First-principles data

Crystal  Space group  observed  Theory  Remark  Bulk modulus [GPa]
Ba2Sn  Pnma, no. 62  -  r2SCAN  -  22
Sn2TiO4  P42/mbc  -  HSE06  doubtful: the cell is unstable against strain in DFT  73
Sr3MgO  Pm-3m, no. 221  -  PBEsol  -  34
Ba2FeZrO6  Fm-3m, no. 225  -  r2SCAN+U  -  151
Fe  Fm-3m, no. 225  Fe (cubic): bulk modulus = 166.93 GPa (298 K)  PBEsol  doubtful  321
Lu2Fe3Co4B3  P6/mmm  -  r2SCAN  -  189
Ni3Sb2Te2  Cm, no. 8  -  PBEsol  -  93
Cs3CuSiSe4  Cm, no. 8  -  r2SCAN  -  17
D019 Mn3Ga  P63/mmc, no. 194  -  r2SCAN  -  86
Zr2Cu2In  P42/mnm, no. 136  -  r2SCAN  -  123
Ca2CuO3  Immm  -  PBE, Reuss's bound, as under hydrostatic pressure  -  106
LaYSb  P4/nmm, no. 129  -  r2SCAN+rVV10  -  61
CsEuS2  R-3m, no. 166  -  r2SCAN+rVV10  -  40
La8Rh5Ir  I-4, no. 82  -  r2SCAN  -  62
Ti4Cu2O  Fd-3m, no. 227  -  r2SCAN  -  166
YRh2PtB  P4/mmm, no. 123  -  PET-OMat-S (machine-learned potential)  -  180
Ti5Ga3S  P63/mcm  -  r2SCAN  -  129
Dy3Ni7B2  P63/mmc, no. 194  -  r2SCAN  -  151
A-type Y2O3  -  Y2O3 (Ia-3): bulk modulus = 148.9 GPa (polycrystal, 99.7% dense, ultrasonic)  r2SCAN  -  153
Co4Fe8Te3Se9  Pm, no. 6  -  r2SCAN  -  18
TaMo7  Immm, no. 71  -  r2SCAN  -  265
SrCaTi4O10  P1  -  MACE-MPA-0 (machine-learned potential)  -  88
xenotime YPO4  I41/amd, no. 141  bulk modulus = 132 GPa (zircon, ultrasound)  r2SCAN+rVV10  -  156
Ba2Sr2Au4As3P  C2, no. 5  -  PET-MAD-S 1.6 (machine-learned potential)  -  60